First-principles data

With r2SCAN+U, we obtain for K2FeF6 (C2/m) a VBM offset between the two spin channels of 1.03 eV and a CBM offset between the two spin channels of 1.71 eV.
Calculations on a neutral vacant Se site in Y4SiSe3 (I4/mmm) (Wyckoff position 2b (0, 0, 0.5), in the Se-rich limit) with DFT-r2SCAN yield a defect formation enthalpy ΔHf of 4.5 eV.
With r2SCAN+rVV10, we obtain for tetragonal yttrium disilicide (001)/tetragonal silver gallium telluride (103) a shortest interatomic distance across the interface of 2.42 Å and an interfacial dipole shift of -0.54 eV.
With r2SCAN+U+rVV10, we obtain for TlPbFeBr5 (C2/c) a net magnetization of 0.0 μB per atom.
With HSE06+BSE, we obtain for RbAsS2 (Cc) (+1% (010) biaxial strain) a binding energy of the first direct exciton of 1.012 eV and an energy of the lowest optically active exciton of 1.858 eV.
With r2SCAN+rVV10, we obtain for hexagonal PtSb(10-10)/orthorhombic cadmium diphosphide (100) (remark: this method failed a lab check: work of separation) a W_sep of 0.85 J/m2.
With DFT-r2SCAN, we obtain for Y2Mg3Cu (P6_3/mmc) a mean Y Bader volume of 22.0 Å^3, a mean Mg Bader volume of 13.7 Å^3 and a mean Cu Bader volume of 41.7 Å^3.
Calculations on Mg6AuGa (I4/mmm) with DFT-r2SCAN yield a rigidity modulus of 17.4 GPa, an E of 46.9 GPa, a Poisson ratio (ν) of 0.35, a density ρ of 4.29 g/cm3, a B of 49.6 GPa and an elastic anisotropy index Aᵁ of 8.7.
With r2SCAN+rVV10, we obtain for CuPuCl6 (C2/m) a ΔHf of -1.6 eV per atom.
Calculations on MgHg3Se4 (I-42m) with r2SCAN+rVV10 shifted to the HSE06 gap yield a theoretical absorption edge offset above Eg of 0.03 eV, an absorption threshold for vertical transitions at α = 10 μm⁻¹ of 2.16 eV, a direct absorption coefficient at 589 nm of 9.6 per μm and a η_max of an ideal 0.5 μm thick solar cell (direct transitions only) of 24.7 %.
Calculations on Sr4RuNbO8 (Cmmm) with PBEsol+DMFT at 600 K yield a magnetic-ion character at the poorer band edge in DMFT, set to 0 if gapless or if a wide band determines the gap of 73 %.
Calculations on Ba2Ir2SO3 (Pm) with DFT-PBEsol yield a theoretical band gap Eg of 0.0 eV.
With DFT-r2SCAN, we obtain for mitrofanovite Pt3Te4 (R-3m) (at 0.5 GPa) a lattice constant a of 4.004 Å, a unit cell dimension c of 36.49 Å, a density ρ of 10.77 g/cm3, a mean nearest-neighbour distance of 2.646 Å, a minimum first-shell distance around Pt of 2.611 Å and a maximum first-shell bond length around platinum of 2.741 Å. In the lab, Pt3Te4 (R-3m) at ambient pressure shows a = 3.988, c = 35.39 Å (diffraction).
With DFT-PBEsol, we obtain for Ge substituting for Si (site 3 of 4) in Ir3RhSi4 (Pm) (1 in 16) an electronic DOS in a window of about ±0.4 eV centered on the Fermi energy of 0.356 states/eV per atom.
Calculations on Li3NbS4 (I-43m) with DFT-r2SCAN yield an E(VB) − E(VB−1) of 0.00 eV.
Calculations on Ga6N4PAs (P3m1) with N12 yield a volume of 14 A^3/atom.